DFT results

Crystal & Space group & Case & Theory & Remark & Result & measured \\
\hline
CaMgCu & Pbcm & - & PBEsol & - & lowest ω$_{opt}$(Γ) (< 0 if imaginary) 39.23 cm^-1 & - \\
PtBi2Se & R-3m & - & r²SCAN & - & D(E) averaged from about 0.2 eV below to about 0.2 eV above E$_{F}$ 0.484 states/eV per atom; mean carrier speed at the Fermi energy 9.368 10⁵ m/s & - \\
Ru$_{7}$B$_{3}$ & P6$_{3}$mc & - & r²SCAN & - & vibrational free energy at 50 K 51 meV per atom; vibrational free energy at 100 K 48 meV per atom; vibrational free energy at 200 K 36 meV per atom; vibrational free energy at 298 K 15 meV per atom; vibrational free energy at 600 K -90 meV per atom; vibrational free energy at 1000 K -287 meV per atom & - \\
La2Ni3CuSn4 & P-4m2 & - & r²SCAN & - & crystal density 8.02 g/cm3 & - \\
OsW$_{2}$B$_{2}$ & Pnnm & - & r²SCAN & - & NN B–B separation 1.86 Å; shortest Os–B distance 2.18 Å; shortest W–B distance 2.29 Å & - \\
In$_{2}$Ti$_{4}$C & I4$_{1}$/amd & - & r²SCAN & - & net magnetic moment μ 0.20 μB/atom & - \\
OsSc$_{3}$C$_{4}$ & Immm & - & r²SCAN+rVV10 & - & formation energy -0.57 eV per atom & - \\
SnNiAg$_{2}$F$_{8}$ & P2/m & - & r²SCAN+U & without LO-TO splitting & highest optical phonon frequency at Γ 549 cm^-1 & - \\
Al$_{5}$Mn & P6$_{3}$22 & - & r²SCAN & - & average Bader volume per Mn atom 16.4 Å^3; average Bader volume per Al atom 14.6 Å^3 & - \\
TiHf$_{2}$S$_{2}$Se$_{4}$ & C2/m & - & rVV10 & - & formation energy -1.34 eV per atom & - \\
MnRbP & P4/nmm & - & r²SCAN+rVV10 & - & √⟨u_c²⟩ of Rb at 298 K 0.122 Å; 298 K rms displacement ⟨u_⊥c²⟩^(1/2) of rubidium atoms 0.124 Å; √⟨u_c²⟩ of Mn at 298 K 0.109 Å; 298 K rms displacement ⟨u_⊥c²⟩^(1/2) of manganese atoms 0.090 Å; √⟨u_c²⟩ of P at 298 K 0.110 Å; 298 K rms displacement ⟨u_⊥c²⟩^(1/2) of phosphorus atoms 0.091 Å & - \\
PtRb$_{2}$F$_{6}$ & P$\bar{3}$m1 & - & r²SCAN & - & V$_{zz}$(Rb) 0.26 ×10²¹ V/m²; quadrupole asymmetry parameter for rubidium 0.00; Rb NQCC (absolute value) 0.838 MHz; highest-frequency Rb NQR line 0.419 MHz; V$_{zz}$(F) 21.4 ×10²¹ V/m²; quadrupole asymmetry parameter for fluorine 0.05 & - \\
α-GaN & - & - & PET-OMAD-S (machine-learned potential) & - & formation energy -0.61 eV per atom & formation enthalpy = -160 kJ/mol (298 K, thermochemical tables) \\
Nb$_{6}$O & C2/m & - & r²SCAN & - & single-crystal elastic constant C44 62.9 GPa; single-crystal elastic constant C55 87.2 GPa; single-crystal elastic constant C66 55.7 GPa; single-crystal elastic constant C15 -14.4 GPa; single-crystal elastic constant C25 -7.4 GPa; single-crystal elastic constant C35 -1.0 GPa & - \\
Mn$_{3}$O$_{5}$ & P$\bar{1}$ & - & r²SCAN+U & - & Mn 3d electron count per atom (filled states) 4.9; band center ε_3d − E$_{F}$ of occupied Mn states -4.79 eV; O 2p electron count per atom (filled states) 5.0; band center ε_2p − E$_{F}$ of occupied O states -4.52 eV & - \\
GeO & P2$_{1}$3 & - & vdW-DF-cx & - & calculated lowest direct band-gap energy E$_{dir}$ 2.464 eV & - \\
Co$_{2}$ZrP$_{2}$ & I4/mmm & - & MACE-MPA-0 (machine-learned potential) & - & stiffness matrix element C44 77.16 GPa; Poisson's ratio (Voigt–Reuss–Hill average) 0.326; longitudinal acoustic velocity (polycrystalline average) 6.557 km s⁻¹; isotropic aggregate V$_{S}$ 3.334 km s⁻¹; θ$_{D}$^el 477.2 K & - \\
LaYIn2Se4 & P2/m & - & r²SCAN+rVV10 and r²SCAN & - & average energy of the polar longitudinal-optic modes 18 meV & - \\
TlCdLi$_{2}$(110) surface & F$\bar{4}$3m & 7.1 Å film & r²SCAN+D4 & - & E$_{vac}$ − E$_{F}$ 3.94 eV & - \\
Ti2TaNb & Cmcm & - & r²SCAN & - & calculated E$_{gap}$ 0.00 eV & - \\
Ir$_{4}$CrV$_{3}$ & Cmmm & - & r²SCAN with spin–orbit coupling & - & MAE density 0.50 MJ/m³; MCA energy 0.086 meV per magnetic atom & - \\
Al$_{6}$InN$_{7}$ & R3m & -0.5% uniaxial strain along [0001] & rev-vdW-DF2 & - & calculated E$_{gap}$ 1.44 eV & - \\
ZrLaBaN$_{3}$ & P2$_{1}$/m & at 300 K & r²SCAN & - & κ$_{ph}$ ∥ a 4.2 W m-1 K-1; phonon thermal conductivity along b 4.5 W m-1 K-1; phonon thermal conductivity parallel to c 3.5 W m-1 K-1 & - \\
ordered Hg$_{0.5}$Zn$_{0.5}$Se$_{0.5}$Te$_{0.5}$ & R3m & - & vdW-DF-C09 & - & volume 29.4 A^3/atom & - \\